At the r2SCAN+rVV10 level, C16H15N3O2 (Cc) shows an energy above hull (E_hull) of 251 meV per atom, a cohesive energy Ec of 5.03 eV/atom and a density of 1.50 g/cm3.
At the r2SCAN+rVV10 level, Cr(100)/AlP(110) (remark: this method failed a lab check: work of separation) shows a work of separation (WoS) of 2.10 J/m^2.
According to r2SCAN + spin-orbit coupling, lutetium oxide (Lu2O3) (Ia-3) has a valence-band spin splitting of 0.00 meV, a spin-splitting coefficient αVB of 0.00 eV Å, a CB spin splitting of 0.00 meV and a conduction band spin splitting parameter αc of 0.00 eV Å.
According to r2SCAN+rVV10, Cs2HfCl2F4 (C2/m) has a [10−1]-direction electron mass of 2.0 mₑ, a conduction-band effective mass along b of 6.0 mₑ and an electron effective mass along a direction 23° from the reciprocal axis c* of 8.2 mₑ.
According to r2SCAN, intermetallic Rh2CrAl (P4/mmm) has an ε″ (interband, 3 eV) of 15 and an ε″ (interband, 5 eV) of 8.2.
According to HSE06, strontium bismuth iodide (Sr3BiI3) (Pm-3m) has a theoretical VBM–CBM gap of 1.85 eV.
According to r2SCAN, MgZn3O4 (Cm) (at 600 K) has a third- to second-order force ratio F3/F2 in percent at classical thermal displacements of 30, a four-phonon scattering as a percentage of all scattering of heat-carrying phonons of 16 and a percentage contribution of tunneling to thermal conductivity of 3.
At the HSE06 level, potassium sodium chromium oxide (K3NaCr2O8) (P-3m1) shows an ε_inf of 2.65, an index of refraction of 1.63, a birefringence δ of 0.015, a sub-gap reflectivity R of 0.057 and an electronic polarizability volume of 18.6 Å³ per formula unit. Measurements on K3NaCr2O8 (P-3m1) find a refractive index of 1.7361 (hexagonal, at 589 nm, along c).
According to r2SCAN with HSE06 band edges, crystalline NbTaN2 on amorphous Al2O3 with 2 O/nm² between them (remark: a learned potential made the glass; doubtful) has a hole Schottky barrier of 4.10 eV.
At the r2SCAN+D3(BJ) level, a sheet of TaNbCSe2 (P3m1) (3 layers) shows a ⟨dNN⟩ of 2.386 Å, a vertical height h between the lowest and highest atoms of 23.96 Å and an average interlayer spacing of 9.045 Å.
According to r2SCAN, barium bismuth americium oxide (Ba2BiAmO6) (C2/m) has an energy above hull (E_hull) of 0.0 meV per atom, a cohesive energy Ec of 5.12 eV/atom, a density of 8.15 g/cm3 and an E_form (SOC) of -2.552 eV/atom.
According to r2SCAN, thallium lutetium beryllium fluoride (TlLuBeF6) (P2_1/m) has a beryllium electric field gradient (Vzz) of -0.074 ×10²¹ V/m², a Be quadrupolar asymmetry parameter ηQ of 0.76, a size of the Be NMR quadrupolar coupling CQ of 0.094 MHz and a highest Be NQR frequency of 0.051 MHz.
According to r2SCAN, Y4AlSe2S (P2/m) has an average net Bader charge per Y atom of 1.65 e, an average net Bader charge per Al atom of -1.87 e, an average net Bader charge per Se atom of -1.54 e and an average net Bader charge per S atom of -1.65 e.
At the r2SCAN+U+rVV10 level, sodium lithium manganese bromide (NaLiMn2Br6) (R3) shows an effective density of states at the valence band edge at 300 K of 4.7e+20 cm^-3, an energy separation to the next valence band of the same spin of 0.00 eV and an energy distance to the opposite-spin VBM of 0.03 eV.
According to r2SCAN+rVV10, intermetallic RuRh4Al5 (P4/mmm) (lattice parameters set to RuCo4Al5 values) has a density of states within about 0.2 eV of the Fermi energy of 0.192 states/eV per atom.
According to r2SCAN with HSE06 band edges, PtGa2/AlAs(001) (remark: this method failed a lab check: a barrier's change between two contacts on one III–V crystal; this method failed a lab check: a barrier's change between two nitrides or other such compounds on Si or Ge) has an electron Schottky barrier of 0.98 eV and a hole Schottky barrier of 1.02 eV.
At the r2SCAN level, intermetallic PdAu5Zn6 (Cmmm) shows an ε″ (interband, 0.5 eV) of 44, an ε″ (interband, 0.75 eV) of 24, an ε″ (interband, 1 eV) of 9.1, an ε″ (interband, 1.25 eV) of 4.7, an ε″ (interband, 1.5 eV) of 3.4 and an ε″ (interband, 2 eV) of 3.4.
According to r2SCAN, intermetallic Sc2Ru2Al (Immm) has a mean interband ε″ (800–2500 nm) of 39.
At the PBEsol level, Ga5P3Sb2 (R3m) (ε_biax = +2% in the (11-20) plane) shows a wavenumber of the lowest-lying optical phonon at the Brillouin zone centre (negative if imaginary) of 37.83 cm-1.
At the r2SCAN with HSE06 band edges level, a Mg-for-Al substitution in Al2Sn(BO3)2F2 (I4_1/amd) (in the growth regime where the defect forms most readily) (remark: further charges may be stable) shows a defect formation energy at mid-gap of 0.76 eV.
At the r2SCAN level, intermetallic HfCuIn (P6_3/mmc) shows a ΔEf of -0.18 eV/atom.
According to r2SCAN, a neutral Al vacancy defect in gallium aluminum nitride (GaAl3N4) (Pmn2_1) (Wyckoff position 2a at (0, 0.83, 0.5), Al-rich limit) has a formation energy without structural relaxation of 10.19 eV and a change in total magnetization of 3 μB.
According to HSE06 + spin-orbit coupling, holes in MgSn(SO4)2 (C2/m) has a maximum PF/τ at 300 K of 12 ×10¹⁰ W/(m K² s), a maximum PF/τ at 600 K of 23 ×10¹⁰ W/(m K² s) and a maximum PF/τ at 900 K of 28 ×10¹⁰ W/(m K² s).
According to r2SCAN + spin-orbit coupling, electron carriers in GeF2 (Pnma) has a S at carrier concentration 1e+18 cm⁻³ and T = 600 K of -648 uV/K, a S at carrier concentration 1e+19 cm⁻³ and T = 600 K of -450 uV/K, a S at carrier concentration 1e+20 cm⁻³ and T = 600 K of -256 uV/K and a S at carrier concentration 1e+21 cm⁻³ and T = 600 K of -92 uV/K.
According to r2SCAN, a random mixed crystal of Lu0.75Sc1.25O3 (Ia-3) has a mean separation between nearest-neighbor scandium and oxygen atoms of 2.14 Å and a mean separation between nearest-neighbor lutetium and oxygen atoms of 2.21 Å.
According to r2SCAN + spin-orbit coupling, RbPaBi2 (R-3m) has a r2SCAN-calculated gap including spin-orbit effects of 0.62 eV.
At the r2SCAN with HSE06 band edges level, a N-for-S substitution in Y2OS2 (P2_1/c) (4e (0.42, 0.22, 0.47), under optimal growth conditions for forming this defect) shows a formation energy E_f of the defect with charge +3 for a Fermi level at the top of the valence band of 0.04 eV, a formation energy E_f of the defect with charge +2 for a Fermi level at the top of the valence band of 0.14 eV, a formation energy E_f of the defect with charge +1 for a Fermi level at the top of the valence band of 0.69 eV, a formation energy E_f of the defect with charge 0 for a Fermi level at the top of the valence band of 2.50 eV and a formation energy E_f of the defect with charge -1 for a Fermi level at the top of the valence band of 3.66 eV.
At the r2SCAN level, intermetallic Ag3In (I4/mmm) shows an atomic volume of 18.3 Å³/atom. When Ag3In (Pm-3m) is measured, the volume is 17.79 Å³/atom (diffraction).
At the r2SCAN level, calcium bismuth vanadium oxide (Ca2BiVO6) (Cmc2_1) (300 K) shows a lattice thermal conductivity along the a axis of 1.7 W/(m K), a lattice thermal conductivity κl in the b direction of 0.98 W/(m K) and a lattice part of the thermal conductivity along c of 2.5 W/(m K).
At the r2SCAN level, intermetallic Nb13In3 (Amm2) shows a shortest Nb–Nb distance of 2.77 Å and a Nb–In nearest-neighbor distance of 2.89 Å.
At the r2SCAN + spin-orbit coupling level, zinc phosphide (ZnP) (Pbca) (remark: The undoped crystal's own electrons and holes change the coefficient by 10 μV/K or more up to 10¹⁸ per cm³ at 900 K, and the second set's often at heavier doping and lower temperature too. Those values hang on the gap, and on giving electrons and holes the same relaxation time. r2SCAN usually makes a gap too narrow. HSE06 gives these bands a gap of 1.41 eV) shows an a-axis Seebeck coefficient αa (undoped, T = 600 K) of -68 uV/K, an a-axis Seebeck coefficient αa (undoped, T = 900 K) of -44 uV/K, an intrinsic b-axis thermopower at 600 K of -533 uV/K, an intrinsic b-axis thermopower at 900 K of -372 uV/K, an intrinsic Seebeck coefficient along the c axis at 600 K of 97 uV/K and an intrinsic Seebeck coefficient along the c axis at 900 K of 83 uV/K.
According to r2SCAN, cobalt germanide (Co5Ge7) (I4mm) has a Co-3d N(EF) per eV per Co atom of 0.48, a Ge-4s N(EF) per eV per Ge atom of 0.032 and a Ge-4p N(EF) per eV per Ge atom of 0.11.